Calculated properties

Compound, Symmetry, Case, Method, Calculated E_gap [eV], lab value
Sr2Y2Se5, C2/m, -, r2SCAN, 2.25, -
VMoS4, No. 12, -, vdW-DF2, 0.00, -
ThSi2-type BaGe2, No. 141, -, r2SCAN, 0.00, "BaGe2 (orthorhombic, Pnma): band gap 1.0 eV"
LaPt4Si12, No. 204, -, r2SCAN, 0.00, -
In4Se3S2, No. 12, -, HSE06, 0.00, -
CdZnTeSe, I212121, -, HSE06, 1.64, -
ReTe2, P-1, -, HSE06, 0.89, -
FeGa2SeS3, No. 1, -, HSE06, 2.79, -
Ba4Sr3O2(O2)5, C2/c, -, HSE06, 3.66, -
V2AlC, -, "(11-20)-oriented film, thickness: approx. 7 Å, indexing: ordered cell, substitution: In for outermost Al", HISS, 0.00, -
Nb4MoSi, No. 65, -, r2SCAN, 0.00, -
rhombohedral V2O3, -, -, PBE0, 2.83, "V2O3 (monoclinic, antiferromagnetic insulator, C2/c): band gap 0.75 eV (single crystal, optical conductivity)"
ordered Si0.75Ge0.25, No. 225, -, vdW-DF-cx, 0.00, -
InAu2AsS4, No. 1, same cell size and shape as InAu2AsSe4, HLE17, 1.79, -
cubic GaMo4S8, -, -, PBEsol, 0.00, -
GeNb2Se6, C2/m, -, HSE06, 0.00, -